r2SCAN+rVV10 run on NbPt3 (P21/m) finished: lattice constant a = 4.881 Å, lattice constant b = 5.550 Å, lattice constant c = 9.311 Å, cell angle β = 100.69 degrees; vs experiment: b = 5.537 Å (on the paper's own axes)
HSE06 run on AsBaFZn (P4/nmm), V_Zn defect (remark: further charges may be stable) finished: transition level above valence band (0/-2) = 0.16 eV, transition level below conduction band (0/-2) = 0.85 eV
r2SCAN+rVV10 run on B₂O₆Tl₂Zr (R-3m) finished: electron effective mass = 1.10 electron masses
rVV10 run on As₂OSSe (P1), -1.6% biaxial strain parallel to (010) (remark: without LO-TO splitting) finished: highest zone-center phonon = 658 cm⁻¹
r2SCAN run on BCaLaO₄ (Pnma), at a temperature of 300 K finished: median speed (heat carriers along the worst direction) = 2.2 km/s
r2SCAN run on Al₂BaMgZn₂ (P-3m1) finished: interband ε2 (0.5 eV) = 44, interband ε2 (0.75 eV) = 28, interband ε2 (1 eV) = 15, interband ε2 (1.25 eV) = 15, interband ε2 (1.5 eV) = 26, interband ε2 (2 eV) = 35
r2SCAN with HSE06 band edges run on Ba₄O₁₀Ti₃ (Fmm2), C_O defect, Wyckoff 8d, x = 0.24, y = 0, z = 0.27 (remark: further charges may be stable) finished: transition level above valence band (+4/0) = 2.50 eV, transition level above valence band (0/-1) = 2.76 eV, transition level below conduction band (0/-1) = 1.08 eV, transition level above valence band (-1/-2) = 2.81 eV, transition level below conduction band (-1/-2) = 1.03 eV
HSE06 run on Cu₂Rb₂Se₄Zr (C2/m) finished: calculated band gap = 0.45 eV
r2SCAN run on PbYZr (P4/nmm) (remark: the magnetic order is undecided) finished: largest atomic moment = 0.25 μB, magnetisation = 0.00 T, size of the spin polarisation at Fermi level = 0.00 %, lead of parallel spins over the best other order = -1 meV per magnetic atom
r2SCAN run on In₄₀O₆₀ glass, Mo_In defect, site average (remark: the same calculation in HSE06 failed its lab check; a learned potential made the glass) finished: transition level above valence band (+3/+2) = 1.34 eV
MS0 run on CY₂ (Fd-3m) finished: density of states within about 0.4 eV of the Fermi level = 0.699 states/eV per atom
HSE06 run on ZrIrP (P-62m), (10-10) surface, 5.5 Å film finished: work function = 3.59 eV
PBEsol run on Au (Fm-3m), In_Au defect, site fraction 1/27 (remark: doubtful) finished: density of states within about 0.4 eV of the Fermi level = 0.327 states/eV per atom
PBEsol run on rhombohedral BaO₃Ti, +2.4% biaxial strain parallel to (0001) finished: calculated smallest direct gap = 2.894 eV; vs experiment: unstrained BaO3Ti (tetragonal, P4mm): smallest direct gap = 3.13 eV (single crystal, 298 K, from k^2 extrapolation, optical absorption edge)
r2SCAN+rVV10 run on NbTa₂Te₆ (C2/m) finished: calculated layer band gap = 0.00 eV
r2SCAN+rVV10 run on CsCl-type VTc(100) on cubic barium stannate (100) (remark: this method failed a lab check: work of separation) finished: work of separation = 3.82 J/m²